- SmScSi (space group I4/mmm): DFT-r2SCAN E_above_hull 0.0 meV/atom, density of states at the Fermi level 0.52 per eV per atom, band value of the electronic specific heat coefficient 3.66 mJ/(mol K²), density 5.20 g/cm^3, total magnetization excluding 4f moments 0.96 μB per formula unit
- monoclinic Cr5Te8 (space group C2/m): r2SCAN+rVV10 E_above_hull 0.0 meV/atom, cohesive energy 3.42 eV/atom, density of states at the Fermi level 0.28 per eV per atom, band value of the electronic specific heat coefficient 8.7 mJ/(mol K²), density 6.48 g/cm^3, formation energy E<sub>f</sub> calculated with spin–orbit coupling (SOC) -0.440 eV/atom
- Ag<sub>3</sub>Zr<sub>2</sub>F<sub>14</sub> (space group P-1, #2): DFT-r2SCAN isochoric molar heat capacity at 50 K 112 J/(mol K), isochoric molar heat capacity at 100 K 228 J/(mol K), isochoric molar heat capacity at 200 K 355 J/(mol K), isochoric molar heat capacity at 298 K 408 J/(mol K), isochoric molar heat capacity at 600 K 454 J/(mol K), isochoric molar heat capacity at 1000 K 467 J/(mol K)
- Ag2CO3 (space group P21/m): DFT-r2SCAN vibrational contribution to the entropy at 50 K 27.0 J/(mol K), vibrational contribution to the entropy at 100 K 64.8 J/(mol K), vibrational contribution to the entropy at 200 K 121.2 J/(mol K), vibrational contribution to the entropy at 298 K 160.8 J/(mol K), vibrational contribution to the entropy at 600 K 243.6 J/(mol K), vibrational contribution to the entropy at 1000 K 312.6 J/(mol K); vs expt.: standard entropy 167 J/(mol K) (298.15 K, evaluated compilation)
- Heusler ZrCu<sub>2</sub>In, under 6 GPa: DFT-PBEsol lowest zone-centre optic mode frequency (negative when imaginary) 148.4 cm⁻¹, mean linear thermal expansivity at room temperature 9.897 ×10⁻⁶ K⁻¹, thermodynamic Grüneisen parameter γ<sub>th</sub> at room temperature 1.829, constant-pressure heat capacity (Cp) at room temperature 97.60 J/(mol K), 298.15 K entropy 142.12 J/(mol K)
- calcium nitride chloride (Ca2NCl) (space group R-3m, #166): DFT-r2SCAN isochoric molar heat capacity at 50 K 14.0 J/(mol K), isochoric molar heat capacity at 100 K 46.0 J/(mol K), isochoric molar heat capacity at 200 K 77.2 J/(mol K), isochoric molar heat capacity at 298 K 88.0 J/(mol K), isochoric molar heat capacity at 600 K 96.8 J/(mol K), isochoric molar heat capacity at 1000 K 98.8 J/(mol K)
- In<sub>4</sub>PAsSb<sub>2</sub> (space group P-42m, #111): PET-OMAD-S (machine-learned potential) lowest zone-centre optic mode frequency (negative when imaginary) 43.80 cm⁻¹, mean linear thermal expansivity at room temperature 5.292 ×10⁻⁶ K⁻¹, thermodynamic Grüneisen parameter γ<sub>th</sub> at room temperature 0.589, constant-pressure heat capacity (Cp) at room temperature 190.80 J/(mol K), 298.15 K entropy 326.16 J/(mol K)
- Sr<sub>2</sub>AuGa<sub>4</sub>Al<sub>3</sub> (space group P-4m2, #115): DFT-r2SCAN E_above_hull 67 meV/atom, cohesive energy 3.37 eV/atom, density of states at the Fermi level 0.27 per eV per atom, band value of the electronic specific heat coefficient 6.2 mJ/(mol K²), density 5.75 g/cm^3, formation energy E<sub>f</sub> calculated with spin–orbit coupling (SOC) -0.462 eV/atom
- PrZn<sub>3</sub> (space group Pnma, #62): DFT-r2SCAN E_above_hull 15 meV/atom, density of states at the Fermi level 0.62 per eV per atom, band value of the electronic specific heat coefficient 5.84 mJ/(mol K²), density 7.13 g/cm^3
- FeRhCu (space group P4/nmm, #129): DFT-r2SCAN E_above_hull 78 meV/atom, cohesive energy 4.75 eV/atom, density of states at the Fermi level 0.50 per eV per atom, band value of the electronic specific heat coefficient 3.54 mJ/(mol K²), density 9.75 g/cm^3
- Zr<sub>4</sub>CuNi (space group I422, #97): PBEsol+DMFT electronic specific heat coefficient 12.882 mJ/(mol K²)
- Pd<sub>4</sub>SO<sub>3</sub> (space group I-42m, #121): PET-OMAD-S (machine-learned potential) mean linear thermal expansivity at room temperature 6.603 ×10⁻⁶ K⁻¹, thermodynamic Grüneisen parameter γ<sub>th</sub> at room temperature 1.029, constant-pressure heat capacity (Cp) at room temperature 163.60 J/(mol K), 298.15 K entropy 184.24 J/(mol K)
- MoAlSi (space group Fdd2, #43), with the lattice vectors of TaAlSi: PBEsol+DMFT electronic specific heat coefficient 5.373 mJ/(mol K²)
- Zr<sub>3</sub>P<sub>2</sub> (space group Pnma, #62): DFT-r2SCAN E_above_hull 0.0 meV/atom, cohesive energy 6.16 eV/atom, density of states at the Fermi level 0.47 per eV per atom, band value of the electronic specific heat coefficient 5.60 mJ/(mol K²), density 5.94 g/cm^3
- Ca<sub>2</sub>Ag<sub>4</sub>ZnGa<sub>3</sub> (space group P-4m2, #115): DFT-r2SCAN E_above_hull 77 meV/atom, cohesive energy 2.83 eV/atom, density of states at the Fermi level 0.49 per eV per atom, band value of the electronic specific heat coefficient 11.5 mJ/(mol K²), density 6.39 g/cm^3
- CuMn<sub>5</sub>S<sub>8</sub> (space group F-43m, #216): DFT-r2SCAN E_above_hull 19 meV/atom, cohesive energy 3.98 eV/atom, density of states at the Fermi level 0.42 per eV per atom, band value of the electronic specific heat coefficient 13.9 mJ/(mol K²), density 3.92 g/cm^3